Calculated properties

Compound, Symmetry, System, Functional, Remark, Result, lab value
Fd-3m MgAl2O4(100) on top of Fm-3m NaCl(100), -, -, r2SCAN+rVV10, -, shortest distance across 2.15 Å, -
monoclinic RuPbO3, No. 11, -, r2SCAN+D3(BJ), -, volume 13.1 Å³ per atom, -
GdBr2Cl, C2/m, -, r2SCAN+rVV10, -, energy above hull 44 meV/atom; cohesive energy 4.41 eV/atom; density 4.27 g/cm³, -
orthorhombic Ga5Ba2Ge3, No. 72, -, r2SCAN, -, field gradient Vzz (Ba) 2.31 ×10²¹ V/m²; field gradient's asymmetry (Ba) 0.18; quadrupole coupling size (Ba) 13.2 MHz; highest NQR line (Ba) 6.63 MHz, -
tetragonal Zn3CaO4, No. 115, -, BLYP, -, hole mass (harmonic mean over directions) 1.912 m_e; shear modulus (Hill average) 33.14 GPa; Young's modulus (Hill average) 91.38 GPa; elastic constant C11 189.9 GPa; elastic constant C12 72.73 GPa, -
wurtz-stannite MgCu2SiSe4, -, -, Boltzmann equation in r2SCAN, -, "share of the lattice thermal conductivity that is tunnelling between modes at 300 K by the Boltzmann equation in r2SCAN 3.62 %; ratio of the best direction's lattice thermal conductivity to the worst's at 300 K by the Boltzmann equation in r2SCAN 1.21; lattice thermal conductivity in its worst direction at 300 K by the Boltzmann equation in r2SCAN 3.07 W/(m K); mean width of the phonons, as a share of their frequency, at 300 K by the Boltzmann equation in r2SCAN 2.34 %; mean lattice thermal conductivity at 300 K by the Boltzmann equation in r2SCAN 3.50 W/(m K)", -
Y2SnSi, Amm2, -, r2SCAN, -, mean interband ε2 from 800 to 2500 nm 18, -
orthorhombic Ga2MnS4, No. 33, -, r2SCAN, -, volume 21.8 Å³ per atom, Ga2MnS4 (C2/c): volume = 20.77 Å³/atom (diffraction)
monoclinic LuInGe2O7, No. 12, with the lattice vectors of InScGe2O7, r2SCAN, "doubtful: a control may not isolate what it is meant to, or may not be quite as described", theoretical smallest direct gap 3.656 eV, -
Sr2AgCuAs2, P-6m2, -, HSE06, -, lowest optical phonon at the zone centre (negative if imaginary) 68.73 cm⁻¹, -
triclinic Sr2B5O9(OH)·H2O, No. 1, H self-interstitial (H_i), DD-RSH-CAM, -, transition level above valence band (+1/-1) 6.03 eV; transition level below conduction band (+1/-1) 3.51 eV, -
trigonal MgSe2O6F2, No. 147, -, HSE06, -, theoretical layer band gap 6.18 eV, -
tetragonal NbV2Si2, No. 127, with the lattice vectors of Ti2NbSi2, r2SCAN, -, mean distance to the nearest neighbour 2.526 Å; mean distance from the V site to its 6 nearest neighbours 2.617 Å, -
KMg4(PO4)3, Pnnm, -, r2SCAN, -, energy above hull 0.0 meV/atom; cohesive energy 5.41 eV/atom; density 2.90 g/cm³, "density = 2.898 g/cm³ (orthorhombic, X-ray density)"
tetragonal SnBe2GeP4, No. 82, "(101) face, outermost layer Be, subsurface P, from the bulk band edges", HSE06, -, surface ionization energy 5.54 eV, -
Ni(100)/monolayer MoTe2 junction, -, -, r2SCAN+rVV10, -, unrelaxed work of separation 1.552 J/m²; spacing 2.288 Å; work function of the contact 5.054 eV; change of vacuum level on adding the sheet -0.740 eV, -